Band gap: theory against experiment

YPt2Si2 (P4/nmm): calculated: PBE 0.00 eV; r2SCAN+rVV10 0.00 eV; LDA 0.00 eV; r2SCAN 0.00 eV; PBEsol 0.00 eV; rev-vdW-DF2 0.00 eV; WC 0.00 eV; SCAN 0.00 eV | lab: 0 eV (a metal, no gap)
L12 Mg3In (Pm-3m): calculated: HISS 0.00 eV; AM05 0.00 eV; HSE06 0.00 eV; vdW-DF 0.00 eV; PBE 0.00 eV; LDA 0.00 eV; PBEsol 0.00 eV; r2SCAN 0.00 eV | lab: 0 eV (AuCu3 type, a metal, no gap)
corderoite (Hg3S2Cl2): calculated: LDA 1.85 eV; PBE 1.95 eV; PBE+D3(BJ) 1.97 eV; HSE06 3.14 eV; PBEsol+D3(BJ) 1.95 eV; PBEsol 2.00 eV; r2SCAN 2.44 eV; AM05 2.05 eV | lab: 2.56 eV (indirect)
SrSnP (P4/nmm): calculated: PBE 0.00 eV; HSE06 0.00 eV; r2SCAN 0.00 eV; WC 0.00 eV; LDA 0.00 eV; r2SCAN+rVV10 0.00 eV; SCAN 0.00 eV; PBEsol 0.00 eV | lab: 0 eV (a metal, no gap)
CsAgZnS2 (Cmme): calculated: HSE06 3.26 eV; r2SCAN+rVV10 2.64 eV; PBEsol 2.16 eV; SCAN 2.57 eV; r2SCAN 2.65 eV; DD-RSH-CAM 3.91 eV; r2SCAN-L 2.45 eV | lab: 2.12 eV (UV-vis diffuse reflectance)
EuCdGeS4 (Ama2): calculated: PBE 0.24 eV; r2SCAN 0.27 eV; HLE17, on the r2SCAN structure 2.39 eV; PBE0 3.02 eV; PBEsol 0.20 eV; PBE+D3 0.23 eV; HSE06 2.28 eV; CAM-B3LYP, on the r2SCAN structure 5.17 eV | lab: 2.5 eV
LaAg (Pm-3m): calculated: PBE+SOC 0.00 eV; PW91 0.00 eV; LDA 0.00 eV; HSE06 0.00 eV; PBE 0.00 eV; r2SCAN 0.00 eV; PBEsol 0.00 eV; revPBE 0.00 eV | lab: 0 eV (a metal, no gap)
double perovskite Gd2ZnTiO6: calculated: r2SCAN 3.47 eV; HSE06 4.80 eV; r2SCAN+U+rVV10 3.56 eV; r2SCAN+U 3.58 eV; PBE 2.97 eV | lab: 3.8 eV (powder, diffuse reflectance)
PbGa2GeS6 (Fdd2): calculated: r2SCAN+rVV10 1.75 eV; G0W0 with spin-orbit coupling 2.77 eV | lab: 2.64 eV (orthorhombic)
Lu2NiMnO6 (P21/c): calculated: PBE 1.15 eV; HSE06 3.15 eV; r2SCAN+U 2.16 eV; r2SCAN 2.01 eV; r2SCAN+U+rVV10 2.17 eV; PBE+U 1.83 eV | lab: 1.56 eV (UV-visible absorption)
Nb (Im-3m): calculated: rev-vdW-DF2 0.00 eV; PBE+D3(BJ)-ATM+SOC 0.00 eV; HSE06 0.00 eV; LDA 0.00 eV; PBEsol 0.00 eV; PBE 0.00 eV; r2SCAN+rVV10 0.00 eV; r2SCAN 0.00 eV | lab: 0 eV (a metal, no gap)
La5CuTi2O7S5 (Pnma): calculated: HSE06 2.44 eV; r2SCAN 1.50 eV | lab: 1.9 eV